Computed values

Formula & Symmetry & Theory & Result & lab value \\
\hline
Ca₃Ga₂Ge₄O₁₄ & C2, #5 & r²SCAN shifted to the HSE06 gap & long-wavelength index of refraction 1.78; ε_inf 3.17; refractive index at 589 nm 1.80; zero-frequency electronic birefringence Δn(0) 0.044; 589 nm birefringence 0.045; reciprocal dispersive power 50 & Ca3Ga2Ge4O14 (P321): refractive index = 1.7996 (at 589 nm, middle principal value) \\
CuO & I4/m, #87 & r²SCAN shifted to the HSE06 gap & long-wavelength index of refraction 2.53; ε_inf 6.38; refractive index at 589 nm 2.76; zero-frequency electronic birefringence Δn(0) 0.649; 589 nm birefringence 0.857; reciprocal dispersive power 7.6 & CuO (C2/c): refractive index = 2.63 (at 589 nm, 298 K), electronic permittivity = 6.45 (polycrystal, ellipsometry); CuO (tenorite, C2/c): size of the birefringence = 0.54 (single crystal) \\
Na5USe5 & C2/m & r²SCAN+rVV10 shifted to the HSE06 gap & long-wavelength index of refraction 2.29; ε_inf 5.23; refractive index at 589 nm 2.87; zero-frequency electronic birefringence Δn(0) 0.032; 589 nm birefringence 0.368; threshold energy for direct absorption of 1 per micrometer 2.12 eV & - \\
AcBrF₂ & Cmcm, #63 & r²SCAN shifted to the HSE06 gap & long-wavelength index of refraction 1.75; ε_inf 3.08; refractive index at 589 nm 1.78; zero-frequency electronic birefringence Δn(0) 0.116; 589 nm birefringence 0.126; reciprocal dispersive power 46 & - \\
CsLaTe₂ & P6₃/mmc, #194 & r²SCAN+rVV10 shifted to the HSE06 gap & long-wavelength index of refraction 2.40; ε_inf 5.76; refractive index at 589 nm 2.66; zero-frequency electronic birefringence Δn(0) 0.103; 589 nm birefringence 0.173; threshold energy for direct absorption of 1 per micrometer 2.73 eV & - \\
SrCaMgSbAs & Cmc2₁, #36 & r²SCAN+rVV10 shifted to the HSE06 gap & long-wavelength index of refraction 2.90; ε_inf 8.40; refractive index at 589 nm 3.54; zero-frequency electronic birefringence Δn(0) 0.046; 589 nm birefringence 0.140; threshold energy for direct absorption of 1 per micrometer 1.69 eV & - \\